r²SCAN+SOC run on kesterite Ag2ZnSiSe4, p-type carriers finished: Seebeck coefficient α for a doping density of 1e+18/cm³ at 300 K = 643 μV K⁻¹, Seebeck coefficient α for a doping density of 1e+19/cm³ at 300 K = 447 μV K⁻¹, Seebeck coefficient α for a doping density of 1e+20/cm³ at 300 K = 266 μV K⁻¹, Seebeck coefficient α for a doping density of 1e+21/cm³ at 300 K = 113 μV K⁻¹
r²SCAN+U run on Ba3FeSb2O9 (C2/m) finished: principal component of the electric field gradient at the iron site = 16.2 ×10²¹ V/m², ηQ(Fe) = 0.08, principal component of the electric field gradient at the antimony site = 4.67 ×10²¹ V/m², ηQ(Sb) = 0.52, Sb quadrupolar coupling magnitude = 61.3 MHz, highest NQR transition frequency for Sb = 17.6 MHz
r²SCAN+rVV10 run on orthorhombic Cs2TiP2 (Ibam) finished: Ti quadrupolar coupling magnitude = 31.2 MHz, highest NQR transition frequency for Ti = 6.70 MHz, principal component of the electric field gradient at the phosphorus site = 4.02 ×10²¹ V/m², ηQ(P) = 0.25
SOGGA run on NiAs-type IrSn (P63/mmc), +1.5% biaxial strain in the (11-20) plane finished: min. optical phonon freq. at Γ (imag. as negative) = 106.1 cm⁻¹
r²SCAN run on orthorhombic Sr4MnN4 (Pnma) finished: elastic shear modulus = 30.6 GPa, Young's modulus = 77.6 GPa, Poisson's ratio = 0.27, crystal density = 4.38 g/cm^3, K = 52.8 GPa, universal anisotropy index (5G_V/GR + KV/KR − 6) = 0.43
r²SCAN+SOC run on rhombohedral Sr3CaPtO6 (R-3c), p-type carriers (remark: The holes are so heavy that they may hop rather than move in bands, which the calculation assumes) finished: Seebeck coefficient α for a doping density of 1e+18/cm³ at 600 K = 783 μV K⁻¹, Seebeck coefficient α for a doping density of 1e+19/cm³ at 600 K = 585 μV K⁻¹, Seebeck coefficient α for a doping density of 1e+20/cm³ at 600 K = 386 μV K⁻¹, Seebeck coefficient α for a doping density of 1e+21/cm³ at 600 K = 184 μV K⁻¹
r²SCAN run on SrTm2O4 (Pnma), at 300 K finished: third-order anharmonic force in classically sampled thermal configurations as a percent of the harmonic force = 15, percent 4-phonon contribution to τ⁻¹ of heat-carrying phonons = 6, percent of lattice heat conduction due to interband phonon tunneling = 7
vdW-DF2 run on monoclinic PbCdSn2Se4 (Pm) finished: computed occupied-unoccupied gap = 0.000 eV
WC run on tetragonal SrPdPb3 (I4mm) finished: computed energy band gap = 0.0 eV
r²SCAN+rVV10 run on Pt2HfS4 (C2/m), (001) surface finished: surface formation energy = 0.2 J/m²
r²SCAN+rVV10 run on orthorhombic AcI2Cl (Cmcm) finished: Ac 6d orbital occupancy per atom = 1.7, Ac 5f orbital occupancy per atom = 0.5, centroid of the occupied Ac 5f PDOS (E_VBM = 0) = -2.18 eV, I 5p orbital occupancy per atom = 5.2, centroid of the occupied I 5p PDOS (E_VBM = 0) = -1.28 eV, Cl 3p orbital occupancy per atom = 5.4
r²SCAN run on rhombohedral CuGeO3 (R3c) finished: mean atomic volume = 10 Å³ per atom [observed: CuGeO3 (Pmma): volume = 11.98 Å³/atom (diffraction)]